DFT results

C3H5AgOS2 (P21/c) | r2SCAN+rVV10 | u_rms(S) along a at 298 K 0.160 angstrom | rms displacement of S along the b axis at 298 K 0.130 angstrom | rms displacement of S along c at 298 K 0.158 angstrom
CuIn5Se4S4 (P-42m), at 600 K | r2SCAN+rVV10 | 50% thermal conductivity accumulation frequency at 100 nm grain size 37 1/cm | 90% thermal conductivity accumulation frequency at 100 nm grain size 73 1/cm
AsS (Pbcn), bromine on the sulfur site, site 8d at 0.13 0.12 0.45, in the growth that favours it most | r2SCAN+rVV10 with HSE06 band edges | E_form at the VBM (q = +1) 0.52 eV | E_form at the VBM (q = 0) 1.44 eV | E_form at the VBM (q = -1) 2.64 eV
C9H12N2O5 (P2_1) | r2SCAN+rVV10 | average net Bader charge per C atom 0.25 e | average net Bader charge per H atom 0.28 e | average net Bader charge per O atom -0.97 e | average net Bader charge per N atom -0.40 e
MgS (P63mc) | DFT (PBEsol) (remark: without LO-TO splitting) | highest optical phonon frequency at Γ 420 1/cm [experiment: MgS (Fm-3m): highest zone-centre phonon 240 cm⁻¹ (infrared spectroscopy)]
glassy Al0.62Y0.21Hf0.17O1.59 | r2SCAN+rVV10 (remark: a learned potential made the glass) | isochoric specific heat capacity from harmonic phonons at 500 K 0.608 J/g·K | isochoric specific heat capacity from harmonic phonons at 600 K 0.635 J/g·K
InTi4S8 (F-43m) | DFT (r2SCAN) | modulus of elasticity in shear 32 GPa | Young's modulus E 83 GPa
LaPdZn (Pnma), -1% uniaxial strain along [001] | HSE12s | cell volume per atom 22.0 A^3/atom
Fr3LaSb2O6 (P-3m1) | DFT (r2SCAN) | ΔE(VB1–VB2) 0.20 eV
Sc(0001) on Ti2N(101) (anti-rutile structure) | r2SCAN+rVV10 | work of interfacial separation per unit area 3.22 J/m2 | work of adhesion (capped at twice the metal surface energy) 3.00 J/m2 | Young–Dupré contact angle 0 degrees | interfacial distance 1.69 angstrom
BaEr2NiO5 (Immm) | r2SCAN+U | isochoric specific heat capacity (298 K) 0.307 J/g·K
Ti3NiIr2Al3 (P-62m) | DFT (r2SCAN) | size of the Ni NMR quadrupolar coupling CQ 6.56 MHz | highest zero-field quadrupole resonance frequency of the Ni nuclei 3.28 MHz | EFG Vzz (Al) 1.47 ×10²¹ V/m² | EFG asymmetry (Al) 0.07 | size of the Al NMR quadrupolar coupling CQ 5.21 MHz | highest zero-field quadrupole resonance frequency of the Al nuclei 1.56 MHz